Simulation summary

| compound | symmetry | case | theory | theoretical band-gap energy [eV] | measured |
|---|---|---|---|---|---|
| Rb2VS3 | Cmcm | - | HSE06 hybrid DFT | 1.96 | - |
| Cs2Zn3F8 | C2/m | - | HSE06 hybrid DFT | 6.49 | - |
| CaBe(CO3)2 | C2/c | - | HSE06 hybrid DFT | 6.98 | - |
| Cs3CuHf2Te10 | P-1 | - | r²SCAN+rVV10 | 1.34 | - |
| NaRaBO3 | C2/m | - | r2SCAN meta-GGA | 4.25 | - |
| Rh3AgCu2Al2 | Pmmm | - | LDA (VWN) | 0.00 | - |
| EuGeF6 | Fm-3m | - | r2SCAN meta-GGA | 0.24 | - |
| MgIn2 | P-62m | - | OFR2 | 0.00 | - |
| Sc4Si2TeSe | P2/m | - | HSE06 hybrid DFT | 0.00 | - |
| RbCl2F(010) slab | Cm | 4.6 Å slab | HISS | 5.50 | - |
| ScPO4 | Cmcm | - | HSE06 hybrid DFT | 5.43 | ScPO4 (I41/amd): optical gap = 7.5 eV (powder, exciton peak in VUV luminescence excitation spectrum) |
| Al5BP6 | C2/m | - | AM05 | 0.00 | - |
| ordered SrBr0.5Cl1.5 | P-4m2 | - | HSE06 hybrid DFT | 5.89 | - |
| SrZrO2S | P4mm | - | r2SCAN meta-GGA | 3.49 | - |
| GaGeSb | R-3m | - | r²SCAN+rVV10 | 0.00 | - |
| CaMg7Si8O24 | P1 | - | HSE06 hybrid DFT | 6.72 | - |
| Hf2Ni2GaSb | I-42d | - | HSE06 hybrid DFT | 0.56 | - |
| SrGe2Br6 | C2/m | - | HSE06 hybrid DFT | 3.28 | - |
| Au8SF6 | R-3 | - | HSE06 hybrid DFT | 1.23 | - |
| CrRuIr2 | Pmm2 | - | r2SCAN meta-GGA | 0.00 | - |
| NiTcO2 | C2/m | - | HSE06 hybrid DFT | 0.00 | - |
| Mg2RuBr6 | P-31m | - | HSE06 hybrid DFT | 3.37 | - |
| HfZrCSb | P-3m1 | - | r2SCAN meta-GGA | 0.00 | - |
| BaGaAlO4 | C2 | - | HSE06 hybrid DFT | 5.36 | - |